Simulation summary

[DFT (r2SCAN)] Sr3Ge2N2 (P2_1/m, monoclinic): net moment = 0.0 μB/atom
[vdW-DF] ZrSiO4 (I41/amd): volume = 11 Å³/atom; vs experimental value: volume 10.95 Å³/atom (diffraction)
[HSE06 with spin-orbit coupling] Pb6CdTeO10 (C222_1, orthorhombic): Rashba coefficient of the valence edge in HSE06 = 0.16 eV Å, overall share of the conduction edge's spins on one axis in HSE06 = 62 %, excess of the least direct gap over the band gap with spin-orbit coupling in HSE06 = 0.18 eV, overall share of the valence edge's spins on one axis in HSE06 = 95 %, valley splitting of the valence edge in HSE06 = 0.000 meV
[r2SCAN+rVV10] Al2Te3 (Cc): density = 4.57 g/cm³, energy above competing phases = -18 meV/atom, cohesive energy = 3.53 eV/atom; vs experimental value: Al2Te3 (defect wurtzite): density 4.5 g/cm³; Al2Te3 (phase not stated): cohesive energy 3.36 eV per atom (heats of formation)